DFT-PBEsol run on K2BrCl (P4/mmm) finished: volume = 33.0 Å³/atom
DFT-PBEsol run on AgMn4O8 (R-3m) finished: volume = 12.1 Å³/atom
r2SCAN+D4 run on WO₃ (I4mm, tetragonal) finished: volume = 16.1 Å³/atom; vs experimental value: WO3 (P21/c): volume = 13.24 Å³/atom (diffraction)
DFT-PBEsol run on AlN, under 6 GPa pressure finished: volume = 10.2 Å³/atom; vs experimental value: AlN (P63mc) at ambient pressure: volume = 10.43 Å³/atom (diffraction)
DFT-HSE06 run on ZrOS (P213) finished: volume = 15.4 Å³/atom; vs experimental value: volume = 15.40 Å³/atom (diffraction)
r2SCAN+rVV10 run on PdTeSe (P-3m1, trigonal) finished: volume = 21.9 Å³/atom
optB86b-vdW run on TlSnF₃ (R3c, rhombohedral) finished: volume = 19.9 Å³/atom
PBEsol+U run on ordered Mg₀.₅Zn₀.₅O (P-6m2, hexagonal), biaxial ε∥ = -3%, (0001) plane finished: volume = 10.2 Å³/atom
DFT-r2SCAN run on rock-salt LiBr (Fm-3m) finished: volume = 20.3 Å³/atom; vs experimental value: volume = 20.81 Å³/atom (diffraction)
r2SCAN+rVV10 run on YZnSi (P-6m2) finished: volume = 19.4 Å³/atom
PET-OMAD-S (machine-learned potential) run on trigonal Te (P3121) finished: volume = 31.8 Å³/atom; vs experimental value: volume = 34.00 Å³/atom (diffraction)
DFT-PBEsol run on AlB2-type ScB2 (P6/mmm) finished: volume = 9.8 Å³/atom; vs experimental value: volume = 10.08 Å³/atom (diffraction)
DFT-r2SCAN run on ZnS₂O₆F₂ (I-4, tetragonal) finished: volume = 16.3 Å³/atom
r2SCAN+rVV10 run on CaSiN₂ (I-42d, tetragonal) finished: volume = 11.9 Å³/atom; vs experimental value: CaSiN2 (Pbca): volume = 12.11 Å³/atom (150 K, diffraction)
r2SCAN+U run on K2Cr3Cl2F6 (P21/c) finished: volume = 17.6 Å³/atom; vs experimental value: volume = 17.41 Å³/atom (293 K, diffraction)
DFT-PBE run on rock-salt TlBr finished: volume = 38.9 Å³/atom; vs experimental value: TlBr (Pm-3m): volume = 31.52 Å³/atom (diffraction)
LAK run on rock-salt CaS finished: volume = 23.3 Å³/atom; vs experimental value: volume = 23.03 Å³/atom (diffraction)
HSEsol run on Na₃AuS₂ (R-3c, rhombohedral) finished: volume = 22.9 Å³/atom; vs experimental value: volume = 23.31 Å³/atom (diffraction)
DFT (LDA) run on orthorhombic SiS₂, biaxial ε∥ = +2.4%, (100) plane finished: volume = 23.2 Å³/atom; vs experimental value: unstrained SiS2 (Ibam): volume = 24.65 Å³/atom (diffraction)
PET-OMat-S (machine-learned potential) run on lithiophilite (LiMnPO₄) (remark: not the ground state) finished: volume = 11.2 Å³/atom; vs experimental value: volume = 10.81 Å³/atom (diffraction)
r2SCAN+rVV10 run on ScInN2 (R3m), at 5 GPa finished: volume = 14.5 Å³/atom
DFT-r2SCAN run on ordered Ga₀.₅Al₁.₅O₃ (Cm, monoclinic) finished: volume = 9.6 Å³/atom
r2SCAN+D3 run on XeCl2 (P2/c) finished: volume = 39.0 Å³/atom
r2SCAN+U+rVV10 run on Tl₂FeAuCl₆ (I4/mmm, tetragonal) finished: volume = 25.2 Å³/atom